First-principles data

| Compound | Space group | System | measured | Theory | Remark | Result |
|---|---|---|---|---|---|---|
| AlN | - | S–vacancy defect pair (SN–VAl) | - | PBE0 | S_N–v_Al can rearrange into a lower defect | trap level E_t − E_v (+/0) 1.96 eV; trap level E_t − E_v (0/-) 2.40 eV; trap level E_t − E_v (-/2-) 2.87 eV |
| Rh3Pu | Pm-3m, cubic | (110)-plane biaxial strain: +1% | unstrained Rh3Pu (Pm-3m): volume = 16.11 Å³/atom (diffraction) | r²SCAN | - | average volume per atom 15.8 Å^3/atom |
| Ag(111) on top of lithiophosphate-type Li3PO4(010) | - | - | - | r2SCAN+rVV10 | this method failed a lab check: a work of adhesion's change between two substrates | work of separation W_sep 0.53 J/m²; adhesion work (no more than twice the surface energy of the metal) 0.53 J/m²; contact angle 125 degrees |
| ZnAu2La2 | P4/mbm, tetragonal | - | - | r²SCAN | - | small-sphere absorption in water over the 400–700 nm range 27 μm²/μm³; small-sphere absorption in water over the 700–1350 nm range 5.1 μm²/μm³ |
| CoFe3 | P4/mmm, tetragonal | (100)-oriented surface | - | r²SCAN | - | surface energy σ 2.66 J/m² |
| In3Ir2Ca2Ge | Cm, monoclinic | - | - | r²SCAN | - | E_form -0.57 eV per atom |
| NaAgCu2F8 | I-4 | - | - | r2SCAN+U | - | energy above the convex hull 127 meV per atom; crystal density 4.61 g/cm3 |
| Co3Ta | I4/mmm, tetragonal | - | - | HSEsol | doubtful: a missing or small moment may come from starting with too little spin, or none | electronic DOS in a window of about ±0.2 eV centered on the Fermi energy 0.434 states/eV per atom |
| CdAg2SiTeS3 | Cm, monoclinic | electrons | - | r2SCAN+SOC | - | thermoelectric power at 900 K and a carrier density of 1e+18 cm⁻³ -426 μV K⁻¹; thermoelectric power at 900 K and a carrier density of 1e+19 cm⁻³ -243 μV K⁻¹; thermoelectric power at 900 K and a carrier density of 1e+20 cm⁻³ -96 μV K⁻¹ |
| MoxW1−xS2 (x = 0.75)/MoTeSe van der Waals heterostructure | - | - | - | r2SCAN+rVV10 with HSE06 band edges | this method failed a lab check: barrier for holes | valence band offset (MoTeSe relative to Mo0.75W0.25S2) 0.392 eV |
| Na2Mn2C12O12·2H2O | P21/c, monoclinic | - | - | r²SCAN | - | E_form -1.09 eV per atom |
| Cr12Al2Zn3Se24 | I-4m2, tetragonal | - | - | r2SCAN shifted to the HSE06 gap | - | calculated offset of the absorption onset above the band gap 0.31 eV; absorption threshold for vertical transitions at α = 10 μm⁻¹ 2.06 eV; 589 nm absorption coefficient due to k-conserving transitions 11 per μm; ideal solar conversion efficiency of a 0.5 micron thick PV cell without phonon-assisted absorption 24.8 % |
| V(110) on top of MnP-type NiGe(210) | - | - | - | r2SCAN+rVV10 | - | film–substrate separation 1.87 Å |
| RhLiS4 | P21/c, monoclinic | T/K = 300 | - | r²SCAN | - | lattice thermal conductivity along the a axis 14 W/mK; phonon thermal conductivity along b 15 W/mK; lattice part of the thermal conductivity along c 16 W/mK |
| In7AuSr2 | P-4m2, tetragonal | - | - | r²SCAN | - | Sr-4d N(E_F) per eV per Sr atom 0.21; Au-5d N(E_F) per eV per Au atom 0.076; In-5s N(E_F) per eV per In atom 0.043; In-5p N(E_F) per eV per In atom 0.22 |
| BiTeO4 | C2, monoclinic | T/K = 600 | - | r²SCAN | - | lattice thermal conductivity along the a axis 1.2 W/mK; phonon thermal conductivity along b 0.73 W/mK; lattice part of the thermal conductivity along c 0.92 W/mK |
| InZr2N MAX phase | - | neutral vacancy on the In sublattice (VIn), In-rich | - | r²SCAN | - | E_form 2.65 eV |
| LaSbF8 | P21/m, monoclinic | - | - | r²SCAN | - | average on-site harmonic force constant for lanthanum 221 N/m; average on-site harmonic force constant for antimony 810 N/m; average on-site harmonic force constant for fluorine 142 N/m |
| SrLiBS3 | Pnma, orthorhombic | - | - | r²SCAN | - | E_form -1.45 eV per atom |
| ZnNaK2F6 | Fm-3m, cubic | (110)-oriented surface, 11.7-Å-thick slab | - | HSE | - | electronic DOS in a window of about ±0.2 eV centered on the Fermi energy 0.628 states/eV per atom |
| W3RhB3 | Cmcm | - | - | r²SCAN | - | g(E_F) 0.44 per eV per atom |
| C20H10F8O4 | P-1, triclinic | - | - | r2SCAN+rVV10 | - | average volume of carbon atoms by Bader partitioning 8.9 Å³; average volume of hydrogen atoms by Bader partitioning 5.6 Å³; average volume of oxygen atoms by Bader partitioning 15.4 Å³; average volume of fluorine atoms by Bader partitioning 15.6 Å³ |
| clinosafflorite (CoAs2) | - | Te substitutional on As (TeAs), Wyck. 4e, frac. coords [0.35, 0.63, 0.13] | - | HSE | - | trap level E_t − E_v (+/0) 0.28 eV; trap depth E_c − E_t (+/0) 0.00 eV |
| Au2Ni4Si7 | C2/m, monoclinic | - | - | r²SCAN | - | total magnetic moment per atom 0.00 μB per atom |